| formula | symmetry | case | functional | remark | result | expt. |
|---|---|---|---|---|---|---|
| CaAgTi(PO4)3 | R3c, no. 161 | - | r²SCAN | - | n(Ag 4d) per atom summed over filled states 9.0; normalized first moment of the occupied Ag 4d projected density of states about the VBM -3.78 eV; n(Ti 3d) per atom summed over filled states 1.9; normalized first moment of the occupied Ti 3d projected density of states about the VBM -4.55 eV; n(P 3p) per atom summed over filled states 1.0; normalized first moment of the occupied P 3p projected density of states about the VBM -5.59 eV | - |
| NaBa2NpO6 | Fm-3m, no. 225 | - | r²SCAN | - | calculated SOC-corrected minimum direct gap 1.00 eV | - |
| Ag2InGaS4 | I-4, no. 82 | negative charge carriers (e⁻) | r²SCAN + spin-orbit coupling | - | Seebeck coefficient S at T = 300 K and doping concentration 1e+18 cm⁻³ -264 μV K⁻¹; Seebeck coefficient S at T = 300 K and doping concentration 1e+19 cm⁻³ -101 μV K⁻¹; Seebeck coefficient S at T = 300 K and doping concentration 1e+20 cm⁻³ -28 μV K⁻¹ | - |
| 2H-MoS2 | - | Ta substituting for Mo paired with Se substituting for S | r²SCAN | - | E_rel (lowest found at r = 3.98 Å, q = -1, zero at the nearest pair) -0.06 eV; E_rel (lowest found at r = 4.61 Å, q = -1, zero at the nearest pair) -0.08 eV; E_rel (lowest found at r = 5.08 Å, q = -1, zero at the nearest pair) -0.05 eV | - |
| DyTmAg2Se4 | Cmm2 | - | r²SCAN | 4f levels left out | hull distance 0.0 meV per atom; crystal density 7.45 g/cc | - |
| Ba2CaSeO6 | Fm-3m, no. 225 | in the Ba2SrSeO6 lattice | GGA-PBEsol | - | calculated bandgap energy 2.00 eV | - |
| Ni3RhSe4 | P-43m | - | r²SCAN | - | electric field gradient Vzz at Ni -0.65 ×10²¹ V/m²; Ni-site field-gradient asymmetry parameter 0.00; Ni quadrupolar coupling constant CQ (absolute value) 2.55 MHz; highest nuclear quadrupole resonance frequency of nickel 1.27 MHz; electric field gradient Vzz at Rh 0.00 ×10²¹ V/m²; electric field gradient Vzz at Se 11.6 ×10²¹ V/m² | - |
| RbH2SBr | Pmma, no. 51 | - | r²SCAN+rVV10 shifted to the HSE06 gap | - | index of refraction along a at a wavelength of 589 nm 1.59; n (E ∥ b, λ = 589 nm) 1.67; refractive index along the c axis at 589 nm 1.68 | - |
| CaPdIn5 | P4/mmm | - | r²SCAN | - | ε″ (interband, 0.5 eV) 70; ε″ (interband, 0.75 eV) 56; ε″ (interband, 1 eV) 52; ε″ (interband, 1.25 eV) 40; ε″ (interband, 1.5 eV) 37; ε″ (interband, 2 eV) 22 | - |
| SbSiTe3 | R-3, no. 148 | - | r²SCAN+rVV10 | - | κph,a (300 K, r2SCAN BTE) 2.64 W/m-K; κ_lat,b (300 K, BTE, r2SCAN) 2.64 W/m-K; c-axis phonon thermal conductivity κph at T = 300 K (Boltzmann transport equation, r²SCAN meta-GGA) 0.74 W/m-K; phonon mean-free-path at a normalised accumulated thermal conductivity of 0.5 at 300 K (Peierls–Boltzmann equation, r²SCAN) 34.1 nm; κL (avg., isotopically pure, 300 K, r2SCAN-BTE) 2.02 W/m-K; relative weight of four-phonon processes in the scattering of heat-conducting phonons at 300 K (r2SCAN Boltzmann transport) 7.3 % | thermal conductivity 1 W/(m K) (polycrystal, 310 K, less the electrons' part) |
| Al–Si–Hf–O glass (13.1 at.% Al, 13.1 at.% Si, 9.2 at.% Hf and 64.5 at.% O) | - | - | r²SCAN with HSE06's shift | a learned potential made the glass | calculated Tauc gap energy ET 6.034 eV; index of refraction at 633 nm 1.712 | - |
| YMnCoGe2 | F222, no. 22 | - | HSE | doubtful: the cell isn't fully relaxed | D(E) averaged from about 0.4 eV below to about 0.4 eV above EF 0.266 states/eV per atom; spin polarisation of the electronic states near the Fermi level -34.52 %; highest spin magnetic moment among all atomic sites 4.034 μB | - |
| InCrS2 | Cm | - | r²SCAN + spin-orbit coupling | - | magnetocrystalline anisotropy constant 0.10 MJ/m³; magnetic anisotropy ΔE 0.054 meV per magnetic atom | - |
| Y2AgCuO4 | P-4m2 | - | r²SCAN | - | total magnetic moment per atom 0.00 μB per atom | - |
| Pt2Si (101) (I4/mmm)/CrB (010) (Cmcm) stack | - | - | r²SCAN+rVV10 | - | work per unit area to separate the interface into two free surfaces 3.56 J/m²; shortest interfacial contact distance 2.21 angstrom; Φ(film) − Φ(substrate) 0.765 eV | - |
| MgRhPdGa | F-43m | - | optB88-vdW | - | wavenumber of the lowest-lying optical phonon at the Brillouin zone centre (negative if imaginary) 142.4 1/cm | - |